Computed values

Cs₂KScCl₆ (R3)
functional: r²SCAN+rVV10
mean energy of the filled cesium p states: -5.93 eV

BaEuSc₂O₅ (P4/mmm)
functional: GGA-PBE
calculated density: 5.72 g/cc
formation energy ΔEcp relative to the most competing phases: 15 meV atom⁻¹
energy of cohesion: 6.25 eV per atom
density of states at the Fermi level: 0.47 per eV per atom

B3 aluminum antimonide, -1.5% uniaxial strain along [110]
functional: HSEsol
calculated direct band gap: 2.282 eV
expt.: AlSb (F-43m): smallest direct gap = 2.22 eV (single crystal, 300 K, p-type, electroreflectance)

B₂CN₂ (Pm)
functional: r²SCAN+rVV10
calculated density: 2.32 g/cc
formation energy ΔEcp relative to the most competing phases: 66 meV atom⁻¹
energy of cohesion: 7.04 eV per atom

HfRu (Pm-3m), on the lattice of TiRu
functional: GGA-PBEsol
mean density of states in a window of roughly ±0.2 eV centred on EF: 0.225 states/eV per atom
average band velocity magnitude at EF: 8.597 10⁵ m/s
intraband plasma frequency ωp (isotropic average): 5.911 eV
ρ0λ averaged over transport directions: 13.35 10⁻¹⁶ Ω m²

magnesium germanium nitride (R-3m), +1.5% biaxial strain in the (0001) plane
functional: PET-MAD-S 1.6+D3(BJ) (machine-learned potential)
ΔE vs. the undeformed cell: 7.767 meV atom⁻¹
average in-plane stress (tensile positive): 8.671 GPa

Ta₂MoN₃ (P-62m)
functional: GGA-PBEsol
remark: without LO-TO splitting
ω_max(Γ): 700 cm⁻¹

EuPdGa (Pnma)
functional: r2SCAN meta-GGA
heat of formation: -0.78 eV per atom

Ga₃P₂N (P3m1)
functional: vdW-DF2
average volume per atom: 19.4 Å³ per atom

stishovite (silica), -2.4% uniaxial strain along [110]
functional: GGA-PBEsol
static dielectric constant κ: 10.2
expt.: unstrained SiO2 (amorphous, fused quartz): static permittivity = 3.9 (at 1 MHz)

TaBe2 (Fd-3m)
functional: r2SCAN meta-GGA
calculated bandgap energy: 0.00 eV

LiCu₂Sn (P6₃/mmc)
functional: GGA-PBE
heat of formation: -0.19 eV per atom

Ni₃InAlSe₂ (R-3m)
functional: r2SCAN meta-GGA
average volume per atom: 15.9 Å³ per atom

Na₃GdMn₂O₆ (P-1)
functional: r²SCAN+U+rVV10
largest site-resolved magnetic moment: 6.81 μ_B
magnetic polarization J: 0.00 T
E(lowest non-FM order) − E(FM): -24 meV per magnetic atom

delafossite CuRhO₂
functional: PET-OMAD-S (machine-learned potential)
lowest ω_opt(Γ) (< 0 if imaginary): 128.0 cm⁻¹

Ag₃Pd (Pm-3m)
functional: DFT-LDA
mean density of states in a window of roughly ±0.4 eV centred on EF: 0.280 states/eV per atom
enthalpy of mixing ΔH_mix with respect to pure Fm-3m silver and Fm-3m palladium: -47.06 meV atom⁻¹

AlB2-type tantalum diboride (P6/mmm)
functional: GGA-PBEsol
bulk elastic modulus: 320 GPa
expt.: bulk modulus = 336.3 GPa (AlB2-type hexagonal, powder, equation of state from high-pressure X-ray diffraction)

B11 ZrAg
functional: r2SCAN meta-GGA
average volume per atom: 20.0 Å³ per atom
expt.: volume = 19.85 Å³/atom (diffraction)

Ba₃SrHfSb₂Se₃ (R3m)
functional: HSE06 hybrid DFT
heat of formation: -1.71 eV per atom

rutile-type iridium oxide
functional: vdW-DF3-opt2
magnetization M: 0.00 μB/atom

AgSnF₃ (R3c)
functional: r²SCAN+rVV10
calculated minimum direct band gap: 3.24 eV

indium selenide chloride (R3m)
functional: r²SCAN+rVV10
calculated density: 4.77 g/cc
energy of cohesion: 3.22 eV per atom
expt.: InSeCl (CdCl2 type, R-3m): density = 4.52 g/cm³ (experimental density, not X-ray)

NaSr₂SiI (P4mm)
functional: vdW-DF-C09
lowest ω_opt(Γ) (< 0 if imaginary): 43.07 cm⁻¹

elpasolite CLYC, +1% uniaxial strain along [110]
functional: r2SCAN meta-GGA
calculated direct band gap: 5.448 eV
expt.: unstrained Cs2LiYCl6 (Fm-3m): band gap = 7.5 eV (estimate from optical spectroscopy)